At the r2SCAN with HSE06 band edges level, N on O's site in Ba4Sn3O10 in I4/mmm (site 4c at 0 0.5 0) shows a number of unpaired electrons (q = +1) of 2, a number of unpaired electrons (q = 0) of 1 and a number of unpaired electrons (q = -1) of 0.00.
At the r2SCAN+rVV10 level, HgNpS2O8 in P-3m1, #164 shows a splitting between the top valence band and the next same-spin band of 0.00 eV.
At the r2SCAN meta-GGA level, ordered Mg1.5Zn1.5Al4 in Immm, #71 shows a ratio of absorption cross-section to particle volume for a small sphere suspended in water at wavelengths of 400 to 700 nm of 4.9 μm²/μm³ and a ratio of absorption cross-section to particle volume for a small sphere suspended in water at wavelengths of 700 to 1350 nm of 2.2 μm²/μm³.
At the r2SCAN meta-GGA level, GaCuTeSe in Cc, #9 shows a net magnetic moment μ of 0.00 μB/atom.
At the r2SCAN+rVV10 shifted to the HSE06 gap level, SnAg2CaSe4 in I222, #23 shows a theoretical absorption threshold measured from the band-gap energy of 1.16 eV, a direct-transition absorption onset at α = 10 × 10⁴ cm⁻¹ of 2.60 eV, a 589 nm absorption coefficient due to k-conserving transitions of 2.1 per μm and an ideal PCE at 0.5 μm absorber thickness (direct transitions only) of 8.6 %.
At the HSE06 hybrid DFT level, NaSbTe2 in R3m, #160 shows a theoretical bandgap of 0.88 eV. In experiments on NaSbTe2 (alloy, Fm-3m), the band gap is 0.47 eV.
At the DFT (PBEsol) level, VIr2Rh in P4/mmm shows a minimum optical phonon frequency ω_min at the Γ point (imaginary modes negative) of 125.8 cm-1.
According to r2SCAN meta-GGA, Sn6Ta6Hf in P6/mmm, #191 has a real part of the relative permittivity at 633 nm of 2.1 and a dielectric loss factor ε″ at 633 nm wavelength of 21.
At the DFT (PBEsol) level, GeSi7C8 in F-43m shows a bulk modulus of 217 GPa.
According to r2SCAN+rVV10, C14H10F2N2 in P21/c has a B/G of 2.34, a speed of longitudinal sound waves of 3.71 km/s, a transverse acoustic velocity of 1.94 km/s, a mean acoustic wave velocity of 2.17 km/s, a Debye temperature of 304 K and a κL,min of 0.94 W m⁻¹ K⁻¹.
According to r2SCAN meta-GGA, FeNiLa3S7 in P63, #173 has a ΔE_hull of 0.0 meV per atom, an energy of cohesion of 5.26 eV atom⁻¹ and a density ρ of 4.65 g/cm3.
According to HSE06 hybrid DFT, Tl2TcI2Cl4 in C2/m has a theoretical bandgap of 2.11 eV.